First-principles data

* Ca2Pt2Ge in Fdd2: r2SCAN+DMFT at 600 K with a fixed double counting, paramagnetic paramagnetic DMFT band gap 0.0 eV, m*/m_DFT from DMFT 1.01, γ_DMFT per f.u. 3.5 mJ/(mol K²), max. local √⟨m_z²⟩ (DMFT) 0.75 Bohr magnetons, largest long-lived local moment of the paramagnet along a single axis from dynamical mean-field theory 0.00 Bohr magnetons
* AlSb₂S₄Cl in C2/m: r2SCAN+rVV10 energy above hull (E_hull) 23 meV atom⁻¹, cohesive energy (E_coh) 3.62 eV atom⁻¹, volumetric mass density 3.96 g cm⁻³, ΔH_f (incl. SOC) -0.745 eV atom⁻¹
* C₁₅H₁₇N₃O in P1̄: r2SCAN+rVV10 number of 2p electrons per carbon atom in filled states 2.8, occupied C 2p band center relative to the valence band maximum -4.99 eV, number of 1s electrons per hydrogen atom in filled states 0.7, occupied H 1s band center relative to the valence band maximum -5.48 eV, number of 2p electrons per oxygen atom in filled states 4.6, occupied O 2p band center relative to the valence band maximum -3.74 eV
* Sr3CuPtO6 in C2/c, (001) surface, ending in half a plane of O over half a plane of Pt, O, half a plane of O and Sr, from the bulk band edges: HSE06 surface ionization potential (IP) 5.9 eV
* CrPt9Zn2 in P4/mmm: r2SCAN total magnetic moment per atom 0.0 Bohr magnetons per atom
* CaPt₂InSi in P4/nmm: r2SCAN spectral extent of optical hyperbolicity 0.00 eV, mean imaginary part of the interband dielectric function from 800 to 2500 nm 37
* Cd2(SO4)S in I-42d: HSE06 computed lowest direct bandgap 4.11 eV, computed SOC-corrected band gap 4.10 eV, volumetric mass density 3.98 g cm⁻³, energy above the convex hull of competing phases 39 meV atom⁻¹
* monoclinic ZrO₂(111̄) covered by orthorhombic P(010): r2SCAN+rVV10 with HSE06 band edges VBO (P − ZrO₂) 3.22 eV, CBO (P − ZrO₂) -1.59 eV
* SrMgNiH4 in P213: r2SCAN square root of the per-axis mean-square displacement (MSD) of Sr at 298 K 0.109 angstrom, square root of the per-axis mean-square displacement (MSD) of Mg at 298 K 0.095 angstrom, square root of the per-axis mean-square displacement (MSD) of Ni at 298 K 0.088 angstrom, square root of the per-axis mean-square displacement (MSD) of H at 298 K 0.170 angstrom
* Tm2Zn17 in R-3m: r2SCAN with the coupling to phonons γ (r2SCAN) 11.78 mJ/(mol K²)
* TaPt₄(001) surface in I4/m, 11.7 Å film: r2SCAN+SOC (remark: doubtful: it includes the strain energy of another functional's geometry) E_surf 2.3 J m⁻²
* Nb₅Pt₄Au in P4/mmm: r2SCAN small-sphere absorption in water over the 400–700 nm range 13 μm²/μm³, small-sphere absorption in water over the 700–1350 nm range 4.0 μm²/μm³
* Ni2CuGa in P4/mmm: r2SCAN small-sphere absorption in water over the 400–700 nm range 19 μm²/μm³, small-sphere absorption in water over the 700–1350 nm range 4.0 μm²/μm³
* Sm₂Zn₆Ge₃ in P6̄2m: r2SCAN stiffness coefficient c11 170 GPa, stiffness coefficient c12 51.3 GPa, stiffness coefficient c13 47.4 GPa, stiffness coefficient c33 161 GPa, stiffness coefficient c44 57.6 GPa
* HfTi2PdNi3P4 in Pm: optB88-vdW DOS within ~0.4 eV of E_F 0.387 states/eV per atom
* Mn2GeS4 in I-4: HSE06 computed lowest direct bandgap 2.90 eV, computed SOC-corrected band gap 2.78 eV
* CuGaC₄P₄ in P4̄3m: GAM (remark: doubtful: it includes the strain energy of another functional's geometry) ΔE_f 1.1 eV atom⁻¹
* amorphous AlN, B on Al's site, mean over sites: HSE06 (remark: this method failed its lab check in oxides; a learned potential made the glass; the carrier often lies away from the defect) (1+/0) donor level above the valence band 0.61 eV, (1+/0) donor level below the conduction band 2.91 eV, (0/1−) acceptor level above the valence band 3.35 eV, (0/1−) acceptor level below the conduction band 0.17 eV
* TeO2 in P-1: HSE06 ε_∞ 4.37, refractive index n 2.09, Δn 0.387, reflectivity below the band gap 0.124, optical polarizability 5.98 Å³ per formula unit; vs experiment: TeO2 (alpha, tetragonal paratellurite, P41212): electronic permittivity 5.38 (single crystal, along c, 300 K, FT-IR reflectance); TeO2 (phase not stated): refractive index 2.35 (visible); TeO2 (tellurite, Pbca): size of the birefringence 0.35 (single crystal, at 671 nm)
* SrAuSi in P6̄m2: PET-OMat-S (machine-learned potential) softest optical mode frequency at q = 0 (negative if unstable) 91.67 cm⁻¹
* M'-type yttrium orthotantalate: derived from AMSET without the carriers' screening of phonons (r2SCAN's bands fitted to HSE06's, with spin-orbit coupling), and from the phonons' Boltzmann equation (r2SCAN) p-type zT_max at 600 K with κ_lat extrapolated from 300 K 0.0422
* NbCuZnAl in Pmmm: r2SCAN DOS(E_F) 0.40 per eV per atom
* CaY2HfO6 in R3: r2SCAN effective mass of holes in the a–b plane 6.2 m_0, m*_h,∥c 7.2 m_0
* Sr₂FeMoS₆ in Fm3̄m: r2SCAN+rVV10 (remark: doubtful: it includes the strain energy of another functional's geometry) ΔE_f -1.2 eV atom⁻¹